Calculated properties

- NiTe2 [Pa-3]: DFT-r2SCAN principal component of the electric field gradient at the nickel site -1.31 ×10²¹ V/m², η$_{Q}$(Ni) 0.52, absolute value of eQV_zz/h at the nickel nucleus 5.12 MHz, highest Ni NQR frequency 2.67 MHz, principal component of the electric field gradient at the tellurium site 34.9 ×10²¹ V/m², η$_{Q}$(Te) 0.05
- trigonal CrHoO$_{6}$Te [P$\bar{3}$1c], temp. 600 K: r²SCAN+U intragranular κ$_{lat}$ along the a axis (grain size 100 nm) 4.6 W/mK, phonon thermal conductivity in the b direction inside one 100 nm grain 4.6 W/mK, phonon thermal conductivity in the c direction inside one 100 nm grain 3.7 W/mK
- orthorhombic As$_{2}$K$_{2}$Ni [Cmcm]: r²SCAN + SOC (remark: The undoped crystal's own electrons and holes change the coefficient by 10 μV/K or more up to 10¹⁸ per cm³ at 300 K, up to 10²⁰ at 600 K and up to 10²⁰ at 900 K, and the second set's often at heavier doping and lower temperature too. Those values, of which some even have their sign reversed, hang on the gap, and on giving electrons and holes the same relaxation time. r2SCAN usually makes a gap too narrow. HSE06 gives these bands a gap of 1.41 eV) intrinsic carrier conc. (T = 300 K) 1.6e+17 cm^-3, intrinsic carrier conc. (T = 600 K) 1.2e+19 cm^-3, intrinsic carrier conc. (T = 900 K) 6.4e+19 cm^-3
- orthorhombic AgInLa$_{2}$Te$_{5}$ [Cmc2$_{1}$]: r²SCAN+rVV10 ⟨V$_{Bader}$⟩(Ag) 21.6 Å^3, ⟨V$_{Bader}$⟩(La) 23.6 Å^3, ⟨V$_{Bader}$⟩(In) 20.9 Å^3, ⟨V$_{Bader}$⟩(Te) 38.0 Å^3
- orthorhombic P$_{2}$S$_{3}$ [Pmn2$_{1}$]: r²SCAN+rVV10 F$_{vib}$(50 K) 49 meV/atom, F$_{vib}$(100 K) 46 meV/atom, F$_{vib}$(200 K) 32 meV/atom, F$_{vib}$(298 K) 9 meV/atom, F$_{vib}$(600 K) -100 meV/atom, F$_{vib}$(1000 K) -302 meV/atom
- Dy3ReO7 [C2221]: DFT-r2SCAN elastic stiffness C44 98.2 GPa, elastic stiffness C55 83.1 GPa, elastic stiffness C66 70.3 GPa
- monoclinic O$_{7}$Sr$_{2}$Ta$_{2}$ [C2/m]: DFT-r2SCAN (remark: without LO-TO splitting) highest Γ-point phonon frequency 889 cm⁻¹
- SrAsH [P21/m], +1.6% biaxial strain in the (010) plane: DFT-r2SCAN (remark: without LO-TO splitting) highest Γ-point phonon frequency 2001 cm⁻¹
- orthorhombic Fe$_{15}$Ge [Cmmm]: DFT-r2SCAN Fe 3d partial density of states at the Fermi level per eV per Fe atom 0.45, Ge 4s partial density of states at the Fermi level per eV per Ge atom 0.044, Ge 4p partial density of states at the Fermi level per eV per Ge atom 0.22
- tetragonal AuLa$_{2}$Ni$_{3}$Sb$_{4}$ [P$\bar{4}$m2]: DFT-r2SCAN Ni–Sb nearest-neighbor distance 2.50 angstrom, Au–Sb nearest-neighbor distance 2.70 angstrom, La–Ni nearest-neighbor distance 3.40 angstrom
- ZrTe [P-6m2]: OFR2 volume per atom 23.7 A^3/atom [measured: volume 23.63 Å³/atom (diffraction)]
- cubic GeTe (111) on top of cubic C (111), lattice match 3: r²SCAN+rVV10 shortest nearest-neighbor distance across the interface 2.10 angstrom
- W2MoC3 [Cm]: PBEsol+DMFT calculated band gap 0.00 eV
- orthorhombic Li$_{14}$O$_{14}$Pb$_{3}$Rb$_{2}$ [Immm], Al substituting for Pb, 2c site (0.5, 0.5, 0): r²SCAN with HSE06 band edges zero-phonon line energy E$_{ZPL}$ for capture of an electron by the defect with charge 0 1.84 eV, relaxation energy for electron capture in charge state 0 1.22 eV, mean phonon energy E$_{ph}$ for capture of an electron by the 0 charge state 62 meV, HR factor S, lower limit (e⁻ capture, charge state 0) 19.8, classical energy barrier to non-radiative electron capture by the defect in charge state 0 0.08 eV
- orthorhombic CrRh$_{3}$ [Pmmn]: DFT (LDA) (remark: doubtful: it includes the strain energy of another functional's geometry) ΔE$_{f}$ -0.11 eV per atom
- cubic K$_{4}$Np$_{3}$O$_{12}$Rb [Im$\bar{3}$m]: DFT-r2SCAN net magnetic moment μ 0.00 μB per atom
- CoIn3 [P42/mnm], (100) surface, ending in CoIn2 over CoIn2: DFT-r2SCAN E$_{vac}$ − E$_{F}$ 3.98 eV
- mitrofanovite Pt$_{3}$Te$_{4}$ [R$\bar{3}$m]: DFT-r2SCAN line resistivity at 8 nm linewidth and 300 K (square cross-section, r2SCAN) 32.5 μΩ-cm
- monoclinic AsPRh [P2$_{1}$]: r²SCAN + SOC valence-band spin splitting 0.00 meV, spin-splitting parameter α of the valence band 0.15 eV Å, conduction band spin-splitting energy 8 meV
- tetragonal O$_{4}$Rb$_{2}$U [I4/mmm]: DFT-r2SCAN one-dimensional rms displacement of Rb atoms at 0 K 0.050 angstrom, one-dimensional rms displacement of U atoms at 0 K 0.027 angstrom, one-dimensional rms displacement of O atoms at 0 K 0.067 angstrom
- hexagonal PPtSc [P$\bar{6}$2m]: DFT-r2SCAN Pt–P nearest-neighbor distance 2.42 angstrom, Sc–P nearest-neighbor distance 2.65 angstrom
- TiPdAu4 [P21/m]: DFT-r2SCAN principal component of the electric field gradient at the titanium site 2.71 ×10²¹ V/m², η$_{Q}$(Ti) 0.21, absolute value of eQV_zz/h at the titanium nucleus 16.2 MHz, highest Ti NQR frequency 3.45 MHz, principal component of the electric field gradient at the palladium site 9.21 ×10²¹ V/m², η$_{Q}$(Pd) 0.13
- zinc blende HgTe: DFT (LDA) volume per atom 33.6 A^3/atom [measured: volume 33.50 Å³/atom (diffraction)]
- rhombohedral Cl$_{18}$Cs$_{2}$MnNb$_{6}$ [R$\bar{3}$]: r²SCAN+U ΔE$_{f}$ -1.69 eV per atom
- tetragonal AsCaGe [P4/nmm]: DFT-r2SCAN real part of the relative permittivity at 633 nm 9.3, imaginary relative permittivity (2nk) at 633 nm 10
- CsSrCO3F [P-6m2]: DFT-r2SCAN lowest zone-centre optic mode frequency (negative when imaginary) 91.48 cm⁻¹
- (100)-oriented monoclinic MoO$_{5}$Zr surface [C2/c], O-terminated, with O and ZrMoO beneath, from the bulk band edges: DFT-r2SCAN conduction band minimum below the vacuum level 4.71 eV
- tetragonal Cl$_{10}$Cs$_{4}$Mg$_{3}$ [I4/mmm]: r²SCAN+rVV10 calculated lowest direct bandgap 5.50 eV
- orthorhombic Co$_{2}$MoNb$_{3}$ [Fmm2]: DFT-r2SCAN Nb 4d partial density of states at the Fermi level per eV per Nb atom 0.74, Mo 4d partial density of states at the Fermi level per eV per Mo atom 0.88, Co 3d partial density of states at the Fermi level per eV per Co atom 0.52
- rhombohedral AlAuBaSr [R3m]: r²SCAN+rVV10 ρ$_{calc}$ 4.98 g/cc
- tetragonal ordered PbZr$_{0.75}$Ti$_{0.25}$O$_{3}$ [I4mm], O(1s) photoemission peak: DFT-HSE06 E$_{B}$ referred to the valence-band maximum (VBM) 526.79 eV
- stannite-type Cu$_{2}$GeMnSe$_{4}$: r²SCAN shifted to the HSE06 gap calculated offset of the absorption onset above the band gap 0.02 eV, direct optical absorption onset E$_{onset}$ at 10 μm⁻¹ 1.80 eV, α$_{dir}$(589 nm) 16 per μm, ideal PCE at 0.5 μm absorber thickness (direct transitions only) 32.4 %